Computed values

With r²SCAN, we obtain for BaPPd (#187) a density of 6.23 g/cm³, an energy above competing phases of 33 meV/atom, a cohesive energy of 4.25 eV/atom and a states at Fermi level of 0.41 per eV per atom.
With r²SCAN, we obtain for AsPd₅Tl (#123) a density of 11.66 g/cm³, a cohesive energy of 4.01 eV/atom and a states at Fermi level of 0.15 per eV per atom.
Calculations on SrTiCl6 (P-1) with r2SCAN+rVV10 with independent particles and HSE06's gap, at long wavelengths yield a long-wave birefringence by independent particles of 0.051 and a long-wave refractive index by independent particles of 1.92.
Calculations on GeH₃RhY₂ (#38) with r²SCAN yield a volume of 14 Å³ per atom.
With r2SCAN+rVV10, we obtain for As₂CsNaPt (#63) a density of 6.25 g/cm³ and a cohesive energy of 3.43 eV/atom.
With PBE, we obtain for Sc3InN4 (Pm-3m) (-2.4% biaxial strain in the (001) plane, other dimensions held) (remark: doubtful) a static dielectric constant of 61.
With r²SCAN, we obtain for Au₂InK₂ (#71) a formation energy of -0.3 eV per atom.
With r²SCAN, we obtain for ClO₈Pb₂Se₂V (#4) a net magnetic moment of 0.0 μB per atom.
With PBEsol+DMFT at 600 K, we obtain for Sr₂CuO₂Cl₂ (strontium copper oxychloride) (#139) (double counting: following, kelvin: 600) a magnetic ions' share of the states at the poorer edge of the gap by DMFT, taken as 0 if there is no gap or a wide band sets it of 56 %.
With linear response in PBEsol, we obtain for RaPt (P63/mmc) an electron-phonon coupling λ of 0.11.
Calculations on Cl₃Cs₂ (#136) with r2SCAN+rVV10, from the optical spectrum yield a plasma energy of the free electrons of 1.78 eV.
With RPBE against the same structure, we obtain for LiOH (P4/nmm) (compare: structure) an energy in RPBE above the lower structure in its try's report of -31 meV per atom.
Calculations on MoSe₂ with Nb impurities at 10^19.3 cm⁻³, grown at 1100 °C under conditions corresponding to 0.75 on a scale from anion-poor (0) to anion-rich (1) with VASP (PBEsol) yield a log10 of the holes per cm³ of 18.85, an acceptor level of 0.0840 eV, a log10 of the solubility per cm³ of 21.17 and a supersaturation of -1.04 eV.
Calculations on a free-standing 2D crystal of AsIRh (#156) (3-layer) with PBE+D3(BJ) yield a cleavage energy of 0.8 J/m².
With vdW-DF-cx, we obtain for HfPtSi (#216) (biaxially strained by -1.5% in the (111) plane) a volume of 18 Å³ per atom. Experiment gives unstrained HfPtSi (Pnma) a volume of 15.91 Å³/atom (diffraction).
Calculations on NaCl-type calcium selenide with GW (G0W0 from PBE) yield a calculated band gap of 3.6 eV. As measured, it has a band gap of 3.85 eV.
Calculations on As₂C₂TiV₃ (#156) with PBEsol yield a ratio of the highest to the lowest resistivity by direction of 1.22, a phonon-limited resistivity at 300 K along the best direction of 20.92 μΩ cm, a resistivity at 300 K of a square wire 8 nm wide of 44.3 μΩ cm, a Drude lifetime of the electrons at 300 K of 19.3 fs, a plasma energy in PBEsol of 3.26 eV and a phonon-limited resistivity at 77 K by Ziman's formula of 1.64 μΩ cm.
With HSE06, we obtain for CaMgN₄Zr₂ (#10) a calculated least direct gap of 1.68 eV.
Calculations on Co₃HPd (#221) with PBE yield a density of 9.40 g/cm³, an energy above competing phases of 105 meV/atom, a cohesive energy of 4.14 eV/atom and a states at Fermi level of 0.86 per eV per atom.
With HSE06, we obtain for Ca(N₃)₂ (calcium azide) (#68) a calculated band gap of 4.3 eV.
Calculations on rocksalt scandium bismuthide (#225) with derived from our DFT code (r2SCAN) and from the RPA on formation and cohesion (on PBE's orbitals) yield a correction by the RPA to the formation energy of 0.05 eV per atom.
Calculations on CdMgN₃P (#9) with HSEsol yield an energy above competing phases of 41 meV/atom.
With PBE, we obtain for Cr₇Se₈ (#12) a density of 5.86 g/cm³, an energy above competing phases of 62 meV/atom, a cohesive energy of 3.73 eV/atom and a states at Fermi level of 0.51 per eV per atom. As measured, Cr7Se8 (C2/m) has a density of 5.91 g/cm³ (monoclinic, X-ray density, X-ray diffraction).
Calculations on ZnHfF6 (P312) with r²SCAN yield a volume of 13 Å³ per atom.
With r2SCAN+rVV10, we obtain for As₃CsNiRu₂ (#71) a net magnetic moment of 0.0 μB per atom.
With HSE06, we obtain for Bi₂CsCuS₄ (#36) a calculated least direct gap of 1.27 eV.
Calculations on Hg₃Sr₃TbTl (#166) with PBEsol, Reuss's bound at 300 K yield a Reuss bulk modulus at 300 K by PBEsol of 38.5 GPa.
Calculations on K2ClBr (R-3m) with AM05 yield a hole mass (harmonic mean over directions) of 1.792 m_e.
With optB88-vdW, we obtain for LiIrGa2 (Fm-3m) (at 9 GPa) a density of states within about 0.2 eV of the Fermi level of 0.363 states/eV per atom and a mean Fermi velocity of 8.523 10⁵ m/s.
Calculations on vacancy-ordered double perovskite cesium hexabromostannate (#225) with rev-vdW-DF2 yield a net magnetic moment of 0.0 μB per atom.
With r²SCAN, we obtain for Cs₂F₅Lu (#38) a density of 5.44 g/cm³ and a cohesive energy of 4.89 eV/atom.
With time-dependent LDA, we obtain for Cs₂PuCl₆ (dicesium hexachloroplutonate) (#164) a main peak of electron energy loss by TDDFT of 21.2 eV.